Compound  Space group  Theory  Debye temperature [K]  expt.
SrAuSi$_3$  I4mm, #107  PBE0  333  Debye temperature = 410 K (polycrystal, calorimetric, low-temperature specific heat)